K3Sr5Ge4Ta4O24 (R-3m, #166) by DFT-r2SCAN -> ρ 6.58 g/cm3, decomposition energy ΔE_d (compound minus competing phases) 60 meV per atom, E_coh 5.90 eV atom⁻¹, density of states at the Fermi energy 0.13 per eV per atom
non-crystalline aluminum hafnium oxide (Hf/(Al+Hf) = 0.27) by r2SCAN+rVV10 (remark: a learned potential made the glass) -> mass density 5.342 g/cm3, modulus of elasticity 156 GPa, avg. CN of cations 5.14, avg. bond length 1.912 Å, formation energy relative to the pure elements -3.37 eV atom⁻¹
OsSe2 (Pnnm, #58) by DFT-r2SCAN -> ρ 10.39 g/cm3, decomposition energy ΔE_d (compound minus competing phases) 6 meV per atom, E_coh 4.65 eV atom⁻¹; vs experiment: OsSe2 (Pa-3): cohesive energy = 4.42 eV per atom (heats of formation)
Ca2SiO4 (P4/mmm, #123) by DFT-r2SCAN -> ρ 3.86 g/cm3, decomposition energy ΔE_d (compound minus competing phases) 185 meV per atom, E_coh 6.03 eV atom⁻¹; vs experiment: Ca2SiO4 (β, P21/c): density = 3.28 g/cm³ (293 K)
hexagonal CdTe by DFT-r2SCAN -> ρ 5.647 g/cm3, average nearest-neighbor distance 2.839 Å, lattice constant a 4.632 Å, unit-cell parameter c 7.598 Å, average Cd-site bond length (4 nearest neighbors) 2.841 Å; vs experiment: density = 5.9 g/cm³ (wurtzite, 300 K), a = 4.57, c = 7.47 Å
FeBaF4 (Cmc21, #36) by r2SCAN+U -> ρ 4.88 g/cm3, decomposition energy ΔE_d (compound minus competing phases) -4 meV per atom; vs experiment: density = 4.74 g/cm³
non-crystalline Te20.9O66.9W5.7Na4.2Nb2.4 by r2SCAN+rVV10 (remark: a learned potential made the glass) -> mass density 5.59 g/cm3
IrSbTe (P213, #198) by r2SCAN+rVV10 -> ρ 11.06 g/cm3, decomposition energy ΔE_d (compound minus competing phases) -100 meV per atom, E_coh 4.78 eV atom⁻¹; vs experiment: density = 11.2 g/cm³ (pyrite type, 298 K, ordered, X-ray density)
KSbO2 (C2/c, #15) by r2SCAN+rVV10 -> ρ 4.42 g/cm3, decomposition energy ΔE_d (compound minus competing phases) -36 meV per atom, E_coh 4.03 eV atom⁻¹
MoInO3 (P-1, #2) by r2SCAN+U -> ρ 6.40 g/cm3, decomposition energy ΔE_d (compound minus competing phases) 176 meV per atom
FeMnSe2I (C2/m, #12) by r2SCAN+rVV10 -> ρ 5.16 g/cm3, decomposition energy ΔE_d (compound minus competing phases) 125 meV per atom, E_coh 3.55 eV atom⁻¹
non-crystalline Te-Ge-Si-S (30 at.% Ge, 11 at.% Si and 8 at.% S, balance Te) by r2SCAN+rVV10 (remark: a learned potential made the glass) -> mass density 4.822 g/cm3, modulus of elasticity 23.379 GPa, mean coordination number (MCN) 2.837, avg. bond length 2.591 Å, formation energy relative to the pure elements -0.026 eV atom⁻¹
non-crystalline InGaZnO4 by r2SCAN+rVV10 (remark: a learned potential made the glass) -> density 6.09 g/cm3
a-W-Fe-Mo (16 at.% Fe and 16 at.% Mo, balance W) by DFT-r2SCAN (remark: a learned potential made the glass) -> mass density 15.922 g/cm3, mean coordination number (MCN) 12.887, avg. bond length 2.840 Å, formation energy relative to the pure elements 0.376 eV atom⁻¹
NaSn2Sb2 (R-3m) by r2SCAN+rVV10 -> ρ 5.54 g/cm3, E_coh 2.93 eV atom⁻¹, density of states at the Fermi energy 0.452 per eV per atom
KCuThS3 (Cmcm) by r2SCAN+rVV10 -> ρ 4.88 g/cm3, decomposition energy ΔE_d (compound minus competing phases) -19 meV per atom, E_coh 5.12 eV atom⁻¹
non-crystalline zinc magnesium germanium oxide (Mg/(Zn+Mg+Ge) = 0.15, Ge/(Zn+Mg+Ge) = 0.11) by r2SCAN+rVV10 (remark: a learned potential made the glass) -> mass density 5.03 g/cm3
ZrMg2O4 (C2/m, #12) by DFT-HSE06 -> ρ 3.763 g/cm3, average nearest-neighbor distance 1.982 Å, lattice constant a 10.95 Å, cell length b 3.328 Å, unit-cell parameter c 5.141 Å, angle β between the conventional lattice vectors a and c 106.2 deg
Hf2ZnCaN4 (P2/m, #10) by DFT-r2SCAN -> ρ 8.57 g/cm3, decomposition energy ΔE_d (compound minus competing phases) 33 meV per atom, E_coh 5.89 eV atom⁻¹
CuAg2O4 (P21, #4) by r2SCAN+U -> ρ 6.73 g/cm3, decomposition energy ΔE_d (compound minus competing phases) 18 meV per atom
non-crystalline zinc magnesium gallium oxide (Zn0.8Mg0.11Ga0.09O1.045) by r2SCAN+rVV10 (remark: a learned potential made the glass) -> mass density 5.18 g/cm3
TiYN (P63/mmc, #194) by DFT-r2SCAN -> ρ 5.18 g/cm3, decomposition energy ΔE_d (compound minus competing phases) 280 meV per atom, E_coh 5.63 eV atom⁻¹, density of states at the Fermi energy 0.65 per eV per atom
FeCo3Ga2 (P4/mmm) by DFT-r2SCAN -> ρ 8.85 g/cm3
SrRuO5 (P6422) by r2SCAN+U -> ρ 3.75 g/cm3, decomposition energy ΔE_d (compound minus competing phases) 61 meV per atom